With GLLB-SC, we obtain for an ultrathin sheet of InYS2Cl2 a hole mass (harmonic mean over directions) of 1.327 m_e.

With DFT (PBE), we obtain for rhombohedral WHfLi2O6 [R3] (-1.5% axial strain in the [0001] direction) a hole mass (harmonic mean over directions) of 2.622 m_e, an energy relative to the unstrained cell of 1.652 meV/atom and a uniaxial stress, positive in tension of -3.027 GPa.

Calculations on In3Al2GaN6 [P31m] with rSCAN yield a hole mass (harmonic mean over directions) of 0.434 m_e.

Calculations on cuprite dicopper oxide (external pressure of 16 GPa) with TPSS yield a hole mass (harmonic mean over directions) of 0.269 m_e. Measurements on Cu2O (cuprite, Pn-3m) at ambient pressure find a hole mass of 0.7 m_e (single crystal, 1.2 K, magneto-absorption up to 32 T with exciton level fit).

Calculations on MgZn3O4 [Pm] (+3% shear strain between [100] and [001]) with DFT (PBE) yield a hole mass (harmonic mean over directions) of 0.636 m_e, an energy relative to the unstrained cell of 1.334 meV/atom and a shear stress of 1.159 GPa.

Calculations on orthorhombic MoW2O9 [Cmmm] (external pressure of 5 GPa) with DFT (PBE) (remark: doubtful) yield a hole mass (harmonic mean over directions) of 1.879 m_e.

Calculations on triclinic LaB2O4Cl [P-1] (external pressure of 12 GPa) with DFT (PBEsol) (remark: doubtful) yield a hole mass (harmonic mean over directions) of 2.129 m_e.

Calculations on trigonal Zn2CaAs2 [P-3m1] (external pressure of 4 GPa) with DFT (PBE) yield a hole mass (harmonic mean over directions) of 0.156 m_e.

With mBJ, we obtain for monoclinic TiGeSiO6 [P2] (under biaxial strain of -3% in the (001) plane, other dimensions fixed) a hole mass (harmonic mean over directions) of 3.711 m_e.

With DFT (PBEsol), we obtain for hexagonal lithium persulfide [P6_3/mmc] a hole mass (harmonic mean over directions) of 0.786 m_e.

With DFT-LDA, we obtain for GaBP2 [R3m] (remark: doubtful: the gap is so narrow that the bands may be inverted) a hole mass (harmonic mean over directions) of 0.259 m_e.

With r2SCAN+D4, we obtain for orthorhombic HInO2 [Pmn2_1] (ε_biax = -3.6% in the (001) plane) (remark: doubtful) a hole mass (harmonic mean over directions) of 1.430 m_e.